{"compound": "In3Au10Ca4", "space_group": "#64", "method": "r2SCAN", "C_abs/V of a small sphere in water (400–700 nm) [μm²/μm³]": 21, "C_abs/V of a small sphere in water (700–1350 nm) [μm²/μm³]": 3.0}
{"compound": "Ba2PdH6", "space_group": "Cmce", "method": "r2SCAN", "average electron effective mass [m_e]": 0.52}
{"compound": "C10H9Cl2NO3", "space_group": "P-1", "method": "r2SCAN+rVV10", "E above hull [meV/atom]": 439, "cohesive energy of the solid [eV atom⁻¹]": 4.70, "ρ [g/cm3]": 1.66}
{"compound": "amorphous Si29.6Ba11.5O35.3N23.6", "method": "r2SCAN+rVV10", "remark": "a learned potential made the glass", "Cahill–Pohl κ_min at room temperature [W/mK]": 0.94, "high-temperature limit of the Cahill-Pohl minimum thermal conductivity [W/mK]": 1.1, "compressional wave velocity [km/s]": 5.43, "shear-wave velocity V_S [km/s]": 2.99}
{"compound": "Bi4YLa2Ca", "space_group": "#10", "method": "r2SCAN+rVV10", "Fermi-level DOS projected onto Ca 3d orbitals (per eV per Ca atom)": 0.28, "Fermi-level DOS projected onto La 5d orbitals (per eV per La atom)": 0.23, "Fermi-level DOS projected onto La 4f orbitals (per eV per La atom)": 0.099, "Fermi-level DOS projected onto Y 4d orbitals (per eV per Y atom)": 0.20, "Fermi-level DOS projected onto Bi 6s orbitals (per eV per Bi atom)": 0.003, "Fermi-level DOS projected onto Bi 6p orbitals (per eV per Bi atom)": 0.63}
{"compound": "ZnAlON", "space_group": "Pca21", "system": "(010) surface, ending in ZnO over AlN, from the bulk band edges", "method": "r2SCAN", "surface IP [eV]": 5.90}
{"compound": "MoGd2O6", "space_group": "#121", "system": "12 GPa", "method": "PBEsol", "average volume per atom [Å³/atom]": 13.4}
{"compound": "Ni3MoSi5", "space_group": "#156", "method": "HSE06", "near-Fermi-level density of states (DOS, window half-width ≈ 0.2 eV) [states/eV per atom]": 0.240}
{"compound": "La4NiSn", "space_group": "P21/m", "method": "r2SCAN", "bare plasma frequency ω_pl [eV]": 1.75, "v_F,rms [×10⁵ m/s]": 2.34, "electrical resistivity times electron MFP [×10⁻¹⁶ Ω m²]": 40.8, "minimum plasma energy ħω_p [eV]": 1.33, "max. plasma freq. [eV]": 2.24, "resistivity × MFP along the best axis [×10⁻¹⁶ Ω m²]": 25.3}
{"compound": "MoAg3Cl8", "space_group": "#21", "method": "HSE06", "maximum magnitude of the atomic-sphere moment μ(Mo) [Bohr magnetons]": 1.72, "maximum magnitude of the atomic-sphere moment μ(Ag) [Bohr magnetons]": 0.27, "maximum magnitude of the atomic-sphere moment μ(Cl) [Bohr magnetons]": 0.14}
{"compound": "Ti3FeRh2", "space_group": "P4/mmm", "system": "on the lattice of Zr3FeRh2", "method": "WC", "near-Fermi-level density of states (DOS, window half-width ≈ 0.2 eV) [states/eV per atom]": 1.101, "spin polarization around the Fermi energy [%]": 13.21, "largest single-site spin moment (m_max) [Bohr magnetons]": 1.679}
{"compound": "SrPtIn2", "space_group": "Cmcm", "method": "PBEsol + spin-orbit coupling", "energy below which phonons contribute half of the electrical resistivity at 77 K [meV]": 9.7}
{"compound": "Heusler InPt2Sc", "system": "(110) surface plane, InPt2Sc-terminated, with InPt2Sc beneath", "method": "r2SCAN", "displacement of surface scandium atoms away from the middle of the slab [Å]": -0.06, "displacement of surface platinum atoms away from the middle of the slab [Å]": -0.17, "displacement of surface indium atoms away from the middle of the slab [Å]": 0.21}
{"compound": "Ti6CN2", "space_group": "#136", "system": "(100) surface plane, terminated by 3 Ti, with CN2 beneath", "method": "r2SCAN", "WF [eV]": 3.24}
{"compound": "SnCo4Sb12", "space_group": "#204", "system": "(310) surface plane, spin-unpolarized", "method": "r2SCAN", "E_surf [J/m²]": 0.76}
{"compound": "RbTa(PO4)2", "space_group": "C2/m", "method": "r2SCAN+rVV10", "E_form [eV atom⁻¹]": -2.70}
{"compound": "Pt3HfS8", "space_group": "#12", "system": "nanosheet, thickness of 2 layers", "method": "r2SCAN+D3(BJ)", "cleaving energy [J/m²]": 0.35}
{"compound": "Ga4P3As", "space_group": "R-3m", "method": "r2SCAN", "near-Fermi-level density of states (DOS, window half-width ≈ 0.2 eV) [states/eV per atom]": 0.449}
{"compound": "GaCd2AgS4", "space_group": "#31", "system": "Mg substitutional on Ga (MgGa)", "method": "r2SCAN with HSE06 band edges", "acceptor ionization energy (0/-1) [eV]": 0.58, "transition level ε(0/-1) measured down from the CBM [eV]": 1.64}
{"compound": "Zn2SnMgO4", "space_group": "#44", "method": "r2SCAN+D3(BJ)", "remark": "doubtful: it includes the strain energy of another functional's geometry", "E_form [eV atom⁻¹]": -1.58}
{"compound": "Al3ZnTi2", "space_group": "#65", "system": "(100) surface plane, d_slab = 5.8 Å", "method": "HSE12s", "computed band gap E_g [eV]": 0.00}
{"compound": "MoWTe2Se2", "space_group": "#187", "system": "Te on the Se site (TeSe), growth conditions giving the lowest defect formation energy", "method": "r2SCAN+rVV10 with HSE06 band edges", "ΔE_f(q = 0) with the Fermi energy at the VBM [eV]": -0.04}
{"compound": "Ga8Pd4Ca", "space_group": "#139", "method": "r2SCAN", "density of states at the Fermi level [per eV per atom]": 0.31}
{"compound": "MoAg2I4O14", "space_group": "#15", "experiment": "volume 14.80 Å³/atom (293 K, diffraction)", "method": "r2SCAN", "average volume per atom [Å³/atom]": 14.8}